With r²SCAN, we obtain for Ti₃ZnAl₂ (Cmmm) (remark: metallic, and in good metals electrons carry most of the heat) an electronic thermal conductivity from the Wiedemann–Franz law at 300 K of 29 W m-1 K-1, a Pugh's ratio B/G of 1.49, a longitudinal speed of sound of 6.88 km/s, a transverse sound velocity of 4.09 km/s, an average sound speed v_avg of 4.53 km/s, a θ_D of 536 K and a minimum lattice contribution to the thermal conductivity of 1.3 W m-1 K-1.
Calculations on Sc₃TiPd₄Sb₄ (P-43m) with r2SCAN+rVV10 (remark: the magnetic order is undecided) yield a net spin moment of 0.00 μB per atom.
With r²SCAN, we obtain for CoNi₄Pt₃ (C2/m) a Co atomic magnetic moment μ(Co) of 2.08 μ_B.
Calculations on MnN₂Se₂ (P-3m1) (biaxially strained by +3% in the (0001) plane, cell otherwise fixed) with rev-vdW-DF2 yield a net spin moment of 0.57 μB per atom.
With r²SCAN, we obtain for ZrNbCo2 (P21/m) a plasma energy of 3.44 eV, a root mean square (RMS) electron velocity on the Fermi surface of 3.18 ×10⁵ m/s, a figure of merit ρ_0λ of 14.3 ×10⁻¹⁶ Ω m², a ħω_p,min of 2.94 eV, a plasma frequency along the direction where it is highest of 3.81 eV and a resistivity–mean free path product along the best axis of 12.4 ×10⁻¹⁶ Ω m².
Calculations on Y2CoRhB2N2 (P-4m2) with r²SCAN yield a V_zz at the N nucleus of 0.18 ×10²¹ V/m², an asymmetry parameter η of the N EFG tensor of 0.88, a magnitude of the N quadrupole coupling constant of 0.091 MHz and a highest N NQR frequency of 0.089 MHz.
With r2SCAN+rVV10, we obtain for C₁₅H₁₄ClN₃O₅ (P-1) a theoretical E_g^dir of 2.07 eV.
With HSE06, we obtain for a C dopant on an O site paired with a Hf dopant on an In site in bixbyite indium sesquioxide (Ia-3) (remark: the host may rearrange around C_O–Hf_In(+5); C_O–Hf_In(+5) may not be converged; the host may rearrange around C_O(+4)) a binding energy of the complex (positive means attraction) for C_O⁴⁺ + Hf_In⁺ ⇌ (C_O–Hf_In)⁵⁺ of -1.71 eV.
Calculations on a Zn dopant on a Ga site (4-fold site) in YAu₂Ga₂ (Cmme) (1 out of 12) with PBEsol yield a N(E) within ~0.4 eV of E_F of 0.444 states/eV per atom.
With LDA, we obtain for cubic titanium(IV) sulfide (Fd-3m) (under +4.5% shear between [110] and [001]) a strain energy E_s of 4.880 meV atom⁻¹ and a shear component of the stress tensor of 1.935 GPa.
With r2SCAN+rVV10, we obtain for Sr₅IrSnN₂ (P4/mmm) a density of electronic states at ε_F of 0.15 per eV per atom.
With r2SCAN+rVV10, we obtain for Cu₂SnBr₆ (R-3) a net spin moment of 0.00 μB per atom.
Calculations on TlDySe₂ (R-3m) (at T = 600 K) with r2SCAN+rVV10 yield a cubic anharmonic force as a percentage of the harmonic force at classical thermal displacements of 29, a percentage contribution of four-phonon processes to the scattering of heat-carrying phonons of 30 and a tunnelling contribution as a percentage of thermal conductivity of 14.
With r²SCAN, we obtain for MgCu2-type HfMo₂ an energy released in the reaction with solid sulfur of 2.88 eV per S atom and a weight gain in the first step of sulfur uptake of 8.7 %.
With HSE12+SOC, we obtain for the Rb₂MgClBr₃(100) surface (Immm) (12.5 Å thick film) a surface electron affinity (EA) of 1.66 eV.
Calculations on olivine-type Mg2SiS4 (Pnma) with r²SCAN yield a V_zz at the Si nucleus of -0.80 ×10²¹ V/m² and an asymmetry parameter η of the Si EFG tensor of 0.34.
Calculations on Cu2AuF6 (C2/c) with r2SCAN+U yield a magnitude of the Cu spin magnetic moment with spin-orbit coupling of 0.74 μ_B and a magnitude of the Au spin magnetic moment with spin-orbit coupling of 0.53 μ_B.
Calculations on a Mn dopant on a Cu site in stannite-type copper zinc tin sulfide (12.5% Mn substitution) with HSE06 (remark: doubtful: the moment doesn't fit the electron count, so bands are partly filled on this k-mesh) yield a theoretical largest energy gap near the Fermi level of 0.922 eV, a theoretical energy separation between the highest filled and lowest empty states of 0.000 eV, a net μ_spin per cell of 4.75 μ_B and a highest spin magnetic moment among all atomic sites of 4.425 μ_B.
Calculations on amorphous Hf50Si29La21 oxide with r2SCAN+rVV10 (remark: a learned potential made the glass; this method failed its lab check; its conductivities tend to be low) yield a k_AF (T = 300 K) of 0.668 W m-1 K-1 and an α(300 K) of 0.299 mm²/s.
Calculations on KGa₃I₈ (C2/m) with r2SCAN+rVV10 yield a formation energy of -0.68 eV per atom.
Calculations on the (100) surface of Ag2CdSnTe2Se2 (C2) with r2SCAN+rVV10 yield a surface ionisation energy of 5.31 eV.
With r2SCAN+rVV10, we obtain for C₁₈H₆Br₂Cl₆N (P-1) a net spin moment of 0.00 μB per atom.
Calculations on Cu2FeGeSe4 (I-42m) with r²SCAN yield a formation energy of -0.33 eV per atom.
Calculations on aluminium antimonide (P6₃mc) with AMSET without the carriers' screening of phonons (r2SCAN's bands fitted to HSE06's, with spin-orbit coupling) yield an n-type carrier mobility at 900 K computed with AMSET of 92 cm²/(V s), a maximum n-type power factor at 900 K (AMSET) of 118.4 μW/(cm K²), a Seebeck coefficient calculated with AMSET at 900 K and an electron concentration of 10¹⁹ cm⁻³ of -497 μV K⁻¹, a peak n-type ZT at 900 K with an assumed lattice thermal conductivity of 3.12, a μ_e (AMSET, 900 K, second-best axis) of 116 cm²/(V s) and an intrinsic electron–polar-phonon scattering rate at 900 K of 34.8 per ps.
With r2SCAN with spin–orbit coupling, we obtain for electrons in Ba₂BiInO₆ (Fm-3m) (remark: The undoped crystal's own electrons and holes change the coefficient by 10 μV/K or more up to 10¹⁸ per cm³ at 300 K, up to 10¹⁹ at 600 K and up to 10¹⁹ at 900 K, and the second set's often at heavier doping and lower temperature too. Those values hang on the gap, and on giving electrons and holes the same relaxation time. r2SCAN usually makes a gap too narrow. HSE06 gives these bands a gap of 0.89 eV) a S (300 K, doping 1e+18 cm⁻³) of -132 μV K⁻¹, a S (300 K, doping 1e+19 cm⁻³) of -75 μV K⁻¹ and a S (300 K, doping 1e+20 cm⁻³) of -23 μV K⁻¹.
Calculations on AlCrSnO₆ (P4₂nm) with r2SCAN+U yield a square root of the c-axis mean-square displacement (MSD) of O at 298 K of 0.062 Å and an O RMS displacement ⊥ c at 298 K of 0.071 Å.
Calculations on Ba₂Zn₂As₂O (C2/m) with r²SCAN yield a dE_g/dP of -10.7 meV/GPa, a theoretical volume deformation potential of the band gap a_V of 0.59 eV, a theoretical volume deformation potential of the minimum direct band gap of 0.20 eV and a bulk modulus (K) of 55.3 GPa.
With r2SCAN+U+rVV10, we obtain for Cs2AgVBr6 (Fm-3m) a mean atoms-in-molecules (AIM) charge on Cs of 0.86 e, a mean atoms-in-molecules (AIM) charge on Ag of 0.59 e, a mean atoms-in-molecules (AIM) charge on V of 1.63 e and a mean atoms-in-molecules (AIM) charge on Br of -0.65 e.
Calculations on RbFeCl₃ (Pm-3m) with revTPSS yield a N(E) within ~0.4 eV of E_F of 0.832 states/eV per atom and a highest spin magnetic moment among all atomic sites of 3.414 μ_B. Experimentally, RbFeCl3 (P63/mmc) has an ordered moment of 2 μB (for Fe, 1.6 K, neutron powder diffraction).
With r²SCAN, we obtain for ZrTi2Pd3 (P4/mmm) a maximum integrated spin magnetization within an atomic sphere of 0.65 μ_B.
With r²SCAN, we obtain for Ir3Ge2 (Cmcm) an unscreened free-carrier plasma energy ħω_p of 3.66 eV, a smallest eigenvalue of the unscreened plasma frequency tensor of 2.05 eV, a lowest plasmon frequency of 22.73 eV, a solar absorptance α_s (opaque) of 47 %, a VLT (10 nm film) of 20 % and a width of the hyperbolic region of 0.25 eV.
Calculations on strontium yttrate (Cmcm) with HSE06 yield a theoretical E_g^dir of 4.76 eV. In the lab, SrY2O4 (Pnma) shows a band gap of 6.1 eV (vacuum-ultraviolet reflectance).